Simulation summary

WGeSi (I4mm, no. 107) by PBE+rVV10L -> mean atomic volume 14.5 Å³ per atom
half-Heusler titanium nickel tin by DFT-r2SCAN -> mean atomic volume 17.2 Å³ per atom [measured: volume 17.47 Å³/atom (diffraction)]
RbPd4Ge3 (rubidium palladium germanide) (P4/mmm, no. 123) by DFT-r2SCAN -> mean atomic volume 21.0 Å³ per atom
NbMo2 intermetallic (I4/mmm, no. 139) by DFT-PBE -> mean atomic volume 16.4 Å³ per atom
LiSc2NbO6 (lithium scandium niobium oxide) (R3, no. 146) by DFT-r2SCAN -> mean atomic volume 11.4 Å³ per atom
KTl2LuF6 (potassium thallium lutetium fluoride) (Fm-3m, no. 225) by DFT-HSE06 -> mean atomic volume 20.3 Å³ per atom
TiRa2PoO6 (I4mm, no. 107) by r2SCANh -> mean atomic volume 15.5 Å³ per atom
SrCuZn intermetallic (Pnma, no. 62) by DFT-r2SCAN -> mean atomic volume 22.1 Å³ per atom
NbMoCN (P3m1) by DFT-PBEsol -> mean atomic volume 10.5 Å³ per atom
ScCuAs2 (scandium copper arsenide) (P4/nmm, no. 129) by PET-OMAD-S (machine-learned potential) -> mean atomic volume 16.4 Å³ per atom
SnPbSSe (P-6m2, no. 187) by r2SCAN+rVV10 -> mean atomic volume 35.6 Å³ per atom
Ca2FeO4 (calcium iron oxide) (Pnma, no. 62) by r2SCAN+U -> mean atomic volume 14.5 Å³ per atom
SnGeSe2 (Pmc21, no. 26) by DFT-PBE -> mean atomic volume 26.4 Å³ per atom
Li2MnAgP2 (lithium manganese silver phosphide) (P42/mcm, no. 132) by DFT-r2SCAN -> mean atomic volume 16.5 Å³ per atom
cubic mercury(II) fluoride by DFT-PBEsol -> mean atomic volume 14.2 Å³ per atom [measured: volume 14.17 Å³/atom (diffraction)]
K2NiBr4 (potassium nickel bromide) (I4/mmm, no. 139) by r2SCAN+rVV10 -> mean atomic volume 29.3 Å³ per atom